{"formula": "monoclinic AuRb3HCl", "sg": "P2_1/m", "xc": "r2SCAN+rVV10", "electron effective mass at 16° from c* [m0]": 0.47, "b-axis electron effective mass [m0]": 0.60, "me* (16° from [100]) [m0]": 1.1}
{"formula": "monoclinic RhPtLi4O6", "sg": "C2", "xc": "DFT (r2SCAN)", "b-axis electron effective mass [m0]": 16, "electron mass parallel to the a-axis [m0]": 23}
{"formula": "rhombohedral Ag2SrRb2H6", "sg": "R-3m", "xc": "DFT (r2SCAN)", "effective mass of conduction electrons within the a–b plane [m0]": 0.96, "electron effective mass along c [m0]": 0.68}
{"formula": "orthorhombic Sc2MgS4", "sg": "Pnma", "xc": "DFT (r2SCAN)", "b-axis electron effective mass [m0]": 0.46, "electron mass parallel to the a-axis [m0]": 1.7, "electron effective mass along c [m0]": 4.4}
{"formula": "K2ThP2", "sg": "P-3m1", "xc": "r2SCAN+rVV10", "effective mass of conduction electrons within the a–b plane [m0]": 0.76, "electron effective mass along c [m0]": 1.3}
{"formula": "Cs2ThCl8", "sg": "C2/m", "xc": "r2SCAN+rVV10", "electron m* at 2° relative to [101] [m0]": 11}
{"formula": "orthorhombic CoCaTe2O8", "sg": "Cmmm", "xc": "r2SCAN+U", "electron effective mass along c [m0]": 0.33, "electron mass parallel to the a-axis [m0]": 0.40, "b-axis electron effective mass [m0]": 0.77}
{"formula": "rhombohedral Te", "sg": "R-3m", "measured": "Te (P3121): electron mass = 0.104 m_e (in the basal plane), electron mass = 0.07 m_e (along c)", "xc": "r2SCAN+rVV10", "effective mass of conduction electrons within the a–b plane [m0]": 0.11, "electron effective mass along c [m0]": 0.16}
{"formula": "triclinic Cs(C2HO4)(C2H2O4)·2H2O", "sg": "P-1", "xc": "r2SCAN+rVV10", "b-axis electron effective mass [m0]": 2.0, "me* (4° from [100]) [m0]": 24}
{"formula": "orthorhombic C6H3OP", "sg": "Pnma", "xc": "r2SCAN+rVV10", "electron mass parallel to the a-axis [m0]": 1.0, "electron effective mass along c [m0]": 1.0, "b-axis electron effective mass [m0]": 1.2}
{"formula": "monoclinic AmCrSr2O6", "sg": "P2_1/c", "xc": "r2SCAN+U", "b-axis electron effective mass [m0]": 2.7, "me* (17° from [100]) [m0]": 2.8, "electron effective mass at 17° from c* [m0]": 2.9}
{"formula": "rhombohedral RbSbAs2O8", "sg": "R-3", "xc": "DFT (r2SCAN)", "effective mass of conduction electrons within the a–b plane [m0]": 0.54, "electron effective mass along c [m0]": 0.96}
{"formula": "monoclinic ScTaP2O12S", "sg": "Cc", "xc": "DFT (r2SCAN)", "electron effective mass along c [m0]": 2.4, "b-axis electron effective mass [m0]": 4.7}
{"formula": "monoclinic HgTlBr2F", "sg": "P2_1/m", "xc": "r2SCAN+rVV10", "b-axis electron effective mass [m0]": 0.51, "me* (11° from [100]) [m0]": 1.2, "electron effective mass at 11° from c* [m0]": 1.5}
{"formula": "triclinic CrPuO6H2", "sg": "P-1", "xc": "DFT (r2SCAN)", "electron effective mass at 15° from the c axis [m0]": 1.6, "me* (15° from [100]) [m0]": 2.4, "effective electron mass at 4° to the b* axis [m0]": 19}
{"formula": "trigonal Cs3Sb2Br3Cl6", "sg": "P-3m1", "xc": "r2SCAN+rVV10", "effective mass of conduction electrons within the a–b plane [m0]": 1.0, "electron effective mass along c [m0]": 0.60}
{"formula": "orthorhombic C2H6ClN5", "sg": "P2_12_12_1", "xc": "r2SCAN+rVV10", "electron mass parallel to the a-axis [m0]": 2.9, "b-axis electron effective mass [m0]": 43}
{"formula": "Ba2Cu(OH)6", "sg": "P21/c", "xc": "DFT (r2SCAN)", "b-axis electron effective mass [m0]": 14, "electron effective mass at 3° from c* [m0]": 29}
{"formula": "LiAgNp2O2Te2", "sg": "P-4m2", "xc": "DFT (r2SCAN)", "effective mass of conduction electrons within the a–b plane [m0]": 4.1, "electron effective mass along c [m0]": 1.9}
{"formula": "Tl3La3NpS8", "sg": "R-3m", "xc": "r2SCAN+rVV10", "effective mass of conduction electrons within the a–b plane [m0]": 3.6}
{"formula": "monoclinic BiF5", "sg": "C2/c", "xc": "r2SCAN+rVV10", "electron effective mass at 13° from the c axis [m0]": 0.89, "me* at 13° from the (100) plane normal [m0]": 1.0, "b-axis electron effective mass [m0]": 1.0}
{"formula": "triclinic VSrF6", "sg": "P-1", "xc": "r2SCAN+U", "electron effective mass at 39° from the c axis [m0]": 6.5, "me* at 40° from the (100) plane normal [m0]": 8.2, "conduction-band effective mass at 11° to the b direction [m0]": 12}
{"formula": "orthorhombic VPb3Cl8", "sg": "C222", "xc": "r2SCAN+U+rVV10", "electron effective mass along c [m0]": 0.30, "electron mass parallel to the a-axis [m0]": 0.38, "b-axis electron effective mass [m0]": 3.1}
{"formula": "rhombohedral Zr3PbRb2O8", "sg": "R3m", "xc": "DFT (r2SCAN)", "effective mass of conduction electrons within the a–b plane [m0]": 2.8, "electron effective mass along c [m0]": 2.3}